1. Fe$_4$Ni$_7$Rh [P$\bar{1}$]: r2SCAN formation energy -0.08 eV/atom
2. m-HfO$_2$: SCAN formation energy -3.78 eV/atom [experiment: formation enthalpy = -1145 kJ/mol (298 K, Barin thermochemical tables)]
3. Ho$_2$Ni$_3$Si$_5$ [Ibam]: r2SCAN formation energy -0.82 eV/atom
4. Y2ScN3 [C2/m]: r2SCAN formation energy -1.98 eV/atom